With r2SCAN+rVV10, we obtain for YZnInTe3 (Pnma) an average volume per atom of 30.9 Å3/atom.
Calculations on Ac2SF4 (R-3m) with r²SCAN yield an electric field gradient Vzz at Ac of 18.7 ×10²¹ V/m², an electric field gradient asymmetry η at the actinium nucleus of 0.00, an electric field gradient Vzz at S of -1.57 ×10²¹ V/m², an electric field gradient asymmetry η at the sulfur nucleus of 0.00, a magnitude of the S quadrupole coupling constant of 2.64 MHz and a highest zero-field quadrupole resonance frequency of the S nuclei of 1.32 MHz.
Calculations on electrons in LuMoO4Cl (P-1) with r2SCAN+SOC yield a Seebeck coefficient at 600 K and a carrier concentration of 1e+18 cm⁻³ of -675 μV/K, a Seebeck coefficient at 600 K and a carrier concentration of 1e+19 cm⁻³ of -477 μV/K, a Seebeck coefficient at 600 K and a carrier concentration of 1e+20 cm⁻³ of -282 μV/K and a Seebeck coefficient at 600 K and a carrier concentration of 1e+21 cm⁻³ of -118 μV/K.
With r2SCAN+U and PBEsol+U, we obtain for Ce3BeCrS7 (P63) a low-frequency dielectric constant of 17.9.
With r²SCAN, we obtain for Ba3Sc2O5Te (P4/mmm) a square root of the per-axis mean-square displacement (MSD) of Ba at 298 K of 0.089 Å, a square root of the per-axis mean-square displacement (MSD) of Sc at 298 K of 0.071 Å, a square root of the per-axis mean-square displacement (MSD) of O at 298 K of 0.097 Å and a square root of the per-axis mean-square displacement (MSD) of Te at 298 K of 0.096 Å.
Calculations on cubic AlF3 (aluminum fluoride) (Fd-3m) with HSE06 yield a theoretical direct band gap of 10.77 eV. In the lab, AlF3 (R-3c) shows a band gap of 11.0 eV (approximate value).
With r2SCAN+SOC, we obtain for triclinic Pd2Rh2Ni5 (P-1) an anisotropy constant K of 0.67 MJ/m³, a magnetocrystalline anisotropy (MCA) of 0.067 meV per magnetic atom, a magnetocrystalline anisotropy field μ₀H_A of 2.4 T, a magnetic hardness parameter √(K/(μ₀M_s²)) of 1.32, a theoretical (BH)_max of 96 kJ/m³ and a spin-only magnetisation of 0.70 T.
With HSE06, we obtain for CaSnZn2O4 (Pmm2) a theoretical smallest valence-to-conduction band gap at the same k-point of 2.877 eV.
With r2SCAN+rVV10, we obtain for rhombohedral HfHgCl6 (R-3) an effective mass of electrons of 0.81 m_e.
Calculations on diffusion of interstitial oxygen in diamond-cubic silicon (q=0) with r²SCAN (remark: At the highest saddle the closed shell isn't the lowest electronic state) yield an activation energy for 3D migration of 2.62 eV.
Calculations on rhombohedral Pt2Te3 (R-3m) with r2SCAN+rVV10 yield a square root of the per-axis mean-square displacement (MSD) of Pt at 0 K of 0.030 Å and a square root of the per-axis mean-square displacement (MSD) of Te at 0 K of 0.035 Å.
Calculations on monoclinic LiInMo2O8 (lithium indium molybdate) (C2/c) (T = 600 K) with r²SCAN yield a heat-carrier mean free path (median) of 7.4 nm, a median heat-carrier speed of 2.8 km/s and a median relaxation time τ of the heat carriers of 2.5 ps.
Calculations on rhombohedral AlFe8TaZr2 (R3m) with r²SCAN yield an average volume per atom of 13.9 Å3/atom.
Calculations on triclinic C9H18Cl2N6OS (P-1) with r2SCAN+rVV10 yield an effective mass of electrons of 3.80 m_e.
With r²SCAN, we obtain for tetragonal Sn3Pt4YBa2 (P-4m2) a real part of the dielectric constant at a wavelength of 633 nm of -5.6 and an imaginary dielectric function ε2(633 nm) of 11.
Calculations on orthorhombic SmCsSiS4 (P212121) (T = 600 K) with r2SCAN+rVV10 yield a median phonon group velocity (heat-carrying modes, κ_max direction) of 1.2 km/s and a median relaxation time of heat-carrying phonons along the highest-κ direction of 3.7 ps.
With r2SCAN+rVV10, we obtain for rhombohedral Sb4Te3 (R-3m) a mean vibrational wavenumber of the Sb sublattice of 94 1/cm and a mean vibrational wavenumber of the Te sublattice of 88 1/cm.
Calculations on monoclinic Y4N2Te3 (P21/c) with r2SCAN+rVV10 yield a formation energy relative to the convex hull of 1 meV per atom, a cohesive energy Ec of 5.67 eV atom⁻¹, a calculated density of 5.48 g/cm³ and a heat of formation with spin-orbit effects included of -1.838 eV atom⁻¹.
With r2SCAN+U, we obtain for wilhelmkleinite (ZnFe2As2O10H2) a C46 of -4.0 GPa.
Calculations on palmierite-type strontium orthovanadate with PBEsol yield an average volume per atom of 13.8 Å3/atom. As measured, it has a volume of 14.10 Å³/atom (diffraction).
With PBEsol, we obtain for tetragonal Ru2Nb (I4/mmm) a wavenumber of the lowest-lying optical phonon at the Brillouin zone centre (negative if imaginary) of 74.56 1/cm.
With r²SCAN, we obtain for monoclinic Pt6CaB3 (Cm) a formation energy per atom of -0.48 eV atom⁻¹.
Calculations on Ag6SnSb (P-6m2) with r²SCAN yield an incompressibility of 88 GPa.
Calculations on Pt2NiGe (Fmmm) with r2SCAN+SOC (remark: The undoped crystal's own electrons and holes change the coefficient by 10 μV/K or more up to 10²¹ per cm³ at 300 K, up to 10²¹ at 600 K and up to 10²¹ at 900 K, and the second set's often at heavier doping and lower temperature too. Those values, of which some even have their sign reversed, hang on the overlap, and on giving electrons and holes the same relaxation time. HSE06 gives these bands no gap) yield an undoped electrical conductivity over relaxation time along the c axis at 300 K of 46 ×10¹⁸ per Ω m s, an undoped electrical conductivity over relaxation time along the c axis at 600 K of 51 ×10¹⁸ per Ω m s and an undoped electrical conductivity over relaxation time along the c axis at 900 K of 59 ×10¹⁸ per Ω m s.
Calculations on SrCu2GeSe4 (Ama2) with r2SCAN+rVV10 yield a net spin moment of 0.00 Bohr magnetons per atom.
With PBEsol, we obtain for the (001) facet of orthorhombic Mo2Nb2Zr (Cmcm) (t_film = 9.3 Å) a workfunction of 4.51 eV.
Calculations on rhombohedral InCdAsS (R3m) with r2SCAN+SOC (remark: The undoped crystal's own electrons and holes change the coefficient by 10 μV/K or more up to 10¹⁸ per cm³ at 600 K and up to 10¹⁹ at 900 K, and the second set's often at heavier doping and lower temperature too. Those values, of which some even have their sign reversed, hang on the gap, and on giving electrons and holes the same relaxation time. r2SCAN usually makes a gap too narrow. HSE06 gives these bands a gap of 0.80 eV) yield a Seebeck coefficient Sa of the undoped material at 300 K of -349 μV/K, a Seebeck coefficient Sa of the undoped material at 600 K of -223 μV/K, a Seebeck coefficient Sa of the undoped material at 900 K of -150 μV/K, an intrinsic c-axis thermopower at 300 K of -822 μV/K, an intrinsic c-axis thermopower at 600 K of -453 μV/K and an intrinsic c-axis thermopower at 900 K of -331 μV/K.
Calculations on Zr5Ga3C (P63/mcm) with r²SCAN yield a net spin moment of 0.00 Bohr magnetons per atom.
With HSEsol, we obtain for rhombohedral CoCdC2O6 (R-3) a theoretical largest Eg near the Fermi energy of 4.271 eV, a theoretical HOMO-LUMO gap of 4.271 eV and a maximum local spin moment of 2.725 μ_B.
Calculations on cubic Ni4LaSr (F-43m) with r²SCAN yield a real part of the dielectric constant at a wavelength of 633 nm of -1.7 and an imaginary dielectric function ε2(633 nm) of 19.
Calculations on hexagonal WBeN2 (P63mc) (temperature: 300, mass of: N, mass: 3.0) with Boltzmann equation in r2SCAN, with N's mass set to 3 yield a Tr(κph)/3 at T = 300 K from the phonon Boltzmann equation at the r2SCAN level, with one atomic species assigned a different mass of 106.74 W/(m·K), a lattice thermal conductivity along the most conductive direction at 300 K (BTE, r2SCAN, atomic mass of one element changed) of 109.83 W/(m·K), a r2SCAN BTE phonon thermal conductivity κph in the direction of poorest heat conduction at 300 K, with one element assigned a different mass of 105.20 W/(m·K), a ratio of κph along the most conductive direction to that along the least conductive at 300 K with one element assigned a different mass (Boltzmann transport, r²SCAN meta-GGA) of 1.04, a direction-averaged κL at 300 K without isotope scattering (r2SCAN phonon BTE, modified atomic mass for one element) of 115.31 W/(m·K) and a mean relative phonon linewidth at 300 K (BTE, r2SCAN, one element's mass changed) of 1.04 %.
Calculations on the (100) facet of A-site-ordered perovskite V4Cu3AgO12 (outermost layer a half-occupied layer of V, subsurface 4 O) with r²SCAN yield an average surface stress (fxx + fyy)/2 (positive in tension) of -1.9 N/m.